Calculated properties

FeO4Sb (Cm) by PBE+U → formation energy per atom -1.68 eV per atom
gamma-KNO3 by r2SCAN meta-GGA → mean atomic volume 15.1 Å^3/atom; vs measured: volume = 15.04 Å³/atom (123 K, diffraction)
BiMgNa (P4/nmm) by r2SCAN+rVV10 → net spin moment 0.00 μ_B/atom
Ba3O6U (R-3), temperature: 300 by Boltzmann equation in PET-OMat, on a structure that the potential relaxed and DFT didn't → κ_C/(κ_P + κ_C) at 300 K (phonon BTE, ML potential) 10 %, four-phonon scattering rate normalized to the total rate for heat-carrying phonons at 300 K (BTE with MLP force constants) 5 %, MLIP-BTE mean free path Λ_50 at 50% thermal conductivity accumulation at 300 K 49.2 nm
Ruddlesden-Popper Sr2ZrO4 (I4/mmm) by HSE06 hybrid DFT → computed bandgap 4.74 eV
Ti3N3IF2 (Pmmm) by r2SCAN, for the best-conducting or the mean polarisation → lowest plasmon energy for the most conductive or the average polarisation 12.52 eV
FO2Re (P4/mmm) by r2SCAN+rVV10 → net spin moment 0.00 μ_B/atom
Sb2Se2Te (R3m), 2D slab, 1L by PBE+D3(BJ) → cleavage energy E_cl 0.47 J m-2
CuF4Mn (P21/c) by PBE+U → crystal density 4.05 g/cm^3
B2ErW (Pnma) by GGA-PBE → formation energy per atom -0.45 eV per atom
ordered Sn0.5Ge0.5 (F-43m) by PET-OMAD-S (machine-learned potential) → mean atomic volume 28.5 Å^3/atom
O6V2Zn (C2/m), treated as non-magnetic by r2SCAN+U → crystal density 1.98 g/cm^3; vs measured: O6V2Zn (C2): density = 4.38 g/cm³ (single crystal, X-ray density)
ZrO2 (Pca21), (100) surface, 7.9 Å film by GGA-PBEsol → mean distance to the closest neighbouring atom 2.018 Å, geometric slab thickness excluding atomic radii 7.162 Å, shortest interatomic distance 2.013 Å
LiI (P63mc), -1.5% biaxial strain in the (0001) plane by GLLB-SC → effective mass of electrons 0.35 m_e
CaCl4GeLa2 (P-3m1) by r2SCAN+rVV10 with independent particles and G0W0's gap → ε_∞ (IPA) 8.10
LaMn2B2 (I4/mmm), double counting: fixed, kelvin: 600 by PBEsol+DMFT at 600 K with a fixed double counting → DMFT magnetic-ion character of the band-edge states (lesser of the two edge values, 0 if there is no gap or a broad band defines it) 0.0 %
defect chalcopyrite Ga2Te4Zn by GGA-PBEsol → unit-cell parameter a 5.929 Å, c 11.78 Å, crystal density 5.735 g/cm^3, mean distance to the closest neighbouring atom 2.635 Å; vs measured: a = 5.937, c = 11.87 Å (defect chalcopyrite, 298 K, structure type marked uncertain), density = 5.67 g/cm³ (defect chalcopyrite, structure type marked uncertain)
cubic perovskite NbO3Sr (Pm-3m) by GGA-PBE → crystal density 5.66 g/cm^3, E_compound − E_competing phases 10 meV/atom, cohesive energy per atom 6.42 eV per atom, electronic DOS g(E_F) 0.25 per eV per atom
RhSe2 (P42/mnm) by GGA-PBEsol → mean atomic volume 20.1 Å^3/atom; vs measured: RhSe2 (Pa-3): volume = 17.84 Å³/atom (diffraction)
BaHI (P4/nmm) by HSE06@PBE → computed bandgap 3.43 eV
Cu2PtRh (P4/mmm) by PET-OMat-S (machine-learned potential) (remark: doubtful: the cell is unstable against strain in DFT) → C11 182.2 GPa, C12 186.0 GPa, C13 179.9 GPa, C33 190.2 GPa, C44 107.8 GPa
BBeNi (Cmcm) by GGA-PBE → crystal density 5.34 g/cm^3, E_compound − E_competing phases 141 meV/atom, cohesive energy per atom 5.08 eV per atom, electronic DOS g(E_F) 0.22 per eV per atom
BiBr6In (R-3) by r2SCAN+rVV10 → conduction-band density of states effective mass 2.63 m_e, effective electron mass m_n* in the direction of lowest mass 0.87 m_e, heaviest principal electron mass 1.24 m_e, CB to CB+1 separation ΔE at the CBM k-point 1.59 eV, hole DOS mass 7.06 m_e, hole effective mass in the lightest direction 2.10 m_e
BeHf3Sn2W3 (P-62m), element: Sn by a learned potential, harmonic, on a structure that the potential relaxed and DFT didn't → lowest zone-center optical phonon frequency (MLIP, imaginary shown as negative) 31 cm⁻¹, maximum phonon frequency at Γ from a machine-learned interatomic potential (no NAC) 628 cm⁻¹, lowest vibrational wavenumber among modes that double the unit cell (machine-learned force field, negative when imaginary) -5 cm⁻¹, most negative phonon frequency (MLIP, 0 if no imaginary modes) -10 cm⁻¹, highest phonon frequency from a machine-learned interatomic potential 636 cm⁻¹